r²SCAN gives Bi2ZnPdO6 (space group R3) a mean atomic volume of 12.7 Å3/atom. HSEsol predicts that InIBr2 (space group C2/m) has a mean atomic volume of 35.1 Å3/atom. r²SCAN predicts that Cs3CoS3 (space group C2/c) has a mean atomic volume of 36.8 Å3/atom. GGA-PBEsol predicts that TiN (space group P6_3/mmc) has a mean atomic volume of 9.4 Å3/atom. In the lab, TiN (Fm-3m) shows a volume of 9.49 Å³/atom (diffraction). r²SCAN+D4 gives LiTi2N3 (space group P-3m1) a mean atomic volume of 9.5 Å3/atom. r²SCAN+rVV10 gives Cs3Ge3BrCl8 (space group Cm) a mean atomic volume of 31.3 Å3/atom. r²SCAN predicts that Pa7Fe (space group Cmcm) has a mean atomic volume of 23.2 Å3/atom. r²SCAN predicts that Zr2AlC MAX phase (space group P6_3/mmc) has a mean atomic volume of 17.4 Å3/atom. GGA-PBE gives ThNi (space group Pnma) a mean atomic volume of 21.6 Å3/atom. r²SCANh predicts that Li2CaBeN2 (space group P2_1/c) has a mean atomic volume of 12.5 Å3/atom. r²SCAN gives L10 CoPt (space group P4/mmm) a mean atomic volume of 13.3 Å3/atom. Experimentally, it has a volume of 13.34 Å³/atom (diffraction). r²SCAN+U gives Ni4FeO5 (space group C2/m) a mean atomic volume of 9.4 Å3/atom. r²SCAN predicts that NaYO2 (space group R-3m) has a mean atomic volume of 13.8 Å3/atom. Measurements on NaYO2 (C2/c) find a volume of 13.62 Å³/atom (diffraction). GGA-PBE gives face-centered cubic Ir (+1.5% biaxial strain in the (001) plane) a mean atomic volume of 14.7 Å3/atom. Experimentally, unstrained Ir (Fm-3m) has a volume of 14.15 Å³/atom (diffraction). HSE06 predicts that HgZn4Te5 (space group I-4) has a mean atomic volume of 30.2 Å3/atom. r²SCAN+rVV10 predicts that Zn2(NH2)F3 (space group Pc) has a mean atomic volume of 10.5 Å3/atom. r²SCAN gives Li2In3 (space group P4/nmm) a mean atomic volume of 21.0 Å3/atom. PET-OMAD-S (machine-learned potential) predicts that cubic K3Sb (space group Fm-3m) has a mean atomic volume of 36.8 Å3/atom. When it is measured, the volume is 38.29 Å³/atom (diffraction). rev-vdW-DF2 gives ThSe2 (space group P-62m) a mean atomic volume of 25.2 Å3/atom. When ThSe2 (Pnma) is measured, the volume is 25.41 Å³/atom (diffraction). GGA-PBEsol predicts that ZnAl2O4 spinel (space group Fd-3m) has a mean atomic volume of 9.5 Å3/atom. Experiment gives it a volume of 9.44 Å³/atom (diffraction). GGA-PBE predicts that NaCaPt2P2 (space group Imm2) has a mean atomic volume of 19.7 Å3/atom. r²SCAN+rVV10 predicts that Ta3BN (space group Cmcm) has a mean atomic volume of 12.4 Å3/atom. GGA-PBEsol predicts that Mg4RhAu3 (space group Im-3m) has a mean atomic volume of 16.5 Å3/atom. r²SCAN predicts that WRh3 (space group P6_3/mmc) has a mean atomic volume of 14.0 Å3/atom. Experiment gives it a volume of 14.00 Å³/atom (diffraction). GGA-PBEsol predicts that wurtzite ZnSe (space group P6_3mc) has a mean atomic volume of 22.4 Å3/atom. In the lab, it shows a volume of 22.39 Å³/atom (diffraction). GGA-PBEsol predicts that Ge3SiO8 (space group C2/m) (-2.4% uniaxial strain along [001]) has a mean atomic volume of 9.0 Å3/atom. GGA-PBE gives HfTiMo (space group P4_122) a mean atomic volume of 18.4 Å3/atom. r²SCAN+rVV10 predicts that BaCN2 (space group C2/m) has a mean atomic volume of 20.0 Å3/atom. r²SCANh gives La2WH6 (space group Fm-3m) a mean atomic volume of 12.3 Å3/atom. r²SCAN predicts that HgReF6 (space group P4/m) has a mean atomic volume of 18.1 Å3/atom. r²SCAN gives Mg2Ga2Al (space group I4/mmm) a mean atomic volume of 18.5 Å3/atom. RPBE gives cubic NbC (at 1.5 GPa) a mean atomic volume of 11.3 Å3/atom. Measurements on NbC (Fm-3m) at ambient pressure find a volume of 11.16 Å³/atom (diffraction).